formula; symmetry; case; functional; remark; result; experiment
ZrGeO4; I41/a; Sn substituting for Ge, 1 in 4; HSE06; -; "calculated widest DOS gap near the Fermi level EF 5.742 eV; calculated occupied-unoccupied gap 5.742 eV"; -
Ba2V3O9; #4; substitutional Ti impurity at the vanadium site (Ti_V) (site 3 of 3), 1 out of 6; HSE06; -; "calculated widest DOS gap near the Fermi level EF 3.398 eV; calculated occupied-unoccupied gap 3.398 eV; total magnetic moment per cell 1 μ_B; largest on-site spin moment 0.792 μ_B"; -
InYAl2N4; #156; biaxially strained by +3% in the ordered crystal's own (0001) plane; GW (G0W0@PBEsol); -; "calculated widest DOS gap near the Fermi level EF 2.090 eV; calculated occupied-unoccupied gap 2.090 eV"; -
SrSnO3; #74; substitutional S impurity at the O site (S_O) (3-fold site), 16.7% S doping; HSE06; -; "calculated widest DOS gap near the Fermi level EF 2.177 eV; calculated occupied-unoccupied gap 2.177 eV"; undoped SrSnO3 (Pnma): band gap 3.9 eV (powder, 295 K, UV-Vis-NIR reflectance)
antiperovskite Rb3AuO; #221; -; HSE06; -; "calculated widest DOS gap near the Fermi level EF 0.986 eV; calculated occupied-unoccupied gap 0.986 eV"; -
alpha-Mg2C3; -; substitutional Ga impurity at the Mg site (Ga_Mg), 1 out of 12; HSE06; -; "calculated widest DOS gap near the Fermi level EF 1.845 eV; calculated occupied-unoccupied gap 0.000 eV"; -
ordered Mg0.125Zn0.875S0.625Se0.375; #156; neutral Se vacancy (V_Se) (site 2 of 3), cell size N_atoms = 48; HSE06; -; "calculated widest DOS gap near the Fermi level EF 2.459 eV; calculated occupied-unoccupied gap 2.459 eV"; -
Ga2B3N5; #8; neutral Ga vacancy (V_Ga) (site 2 of 2), cell size N_atoms = 30; HSE06; -; "calculated widest DOS gap near the Fermi level EF 2.117 eV; calculated occupied-unoccupied gap 1.151 eV; total magnetic moment per cell 3 μ_B; largest on-site spin moment 0.546 μ_B"; -
ordered CuGaSe0.5Te1.5; #5; substitutional Pb impurity at the Ga site (Pb_Ga), 1 out of 8; HSE06; -; "calculated widest DOS gap near the Fermi level EF 0.343 eV; calculated occupied-unoccupied gap 0.000 eV"; -
Sn3PtS4Se4; #156; substitutional Al impurity at the Sn site (Al_Sn) (site 1 of 3), 1 out of 9; SG4; -; "calculated widest DOS gap near the Fermi level EF 0.236 eV; calculated occupied-unoccupied gap 0.000 eV"; -
MgZn3Sn2O8; Imm2; Cu substituting for Zn (6-fold site), 1 in 6; DD-PBE0; -; "calculated widest DOS gap near the Fermi level EF 3.763 eV; calculated occupied-unoccupied gap 3.763 eV; total magnetic moment per cell 1 μ_B; largest on-site spin moment 0.754 μ_B"; -
SrLu2O4; #70; substitutional Ba impurity at the Sr site (Ba_Sr), 1 out of 4; HSE06; -; "calculated widest DOS gap near the Fermi level EF 4.708 eV; calculated occupied-unoccupied gap 4.708 eV"; -
MgCd5S4Te2; #8; substitutional Zn impurity at the Cd site (Zn_Cd) (site 3 of 5), 1 out of 15; PBEsol0; -; "calculated widest DOS gap near the Fermi level EF 2.374 eV; calculated occupied-unoccupied gap 2.374 eV"; -
Pb3Se2Te; #164; -; AK13; -; "calculated widest DOS gap near the Fermi level EF 1.536 eV; calculated occupied-unoccupied gap 1.536 eV"; -
ordered Ga0.2Al0.8As0.4Sb0.6; #160; substitutional Zn impurity at the Ga site (Zn_Ga), 25% Zn doping; HSE06; doubtful; "calculated widest DOS gap near the Fermi level EF 0.695 eV; total magnetic moment per cell 0.000 μ_B; largest on-site spin moment 0.000 μ_B"; -
PtBr2I2; #2; neutral I vacancy (V_I) (site 1 of 2), cell size N_atoms = 30; HSE06+D3(BJ); doubtful; "calculated widest DOS gap near the Fermi level EF 0.617 eV; calculated occupied-unoccupied gap 0.617 eV"; -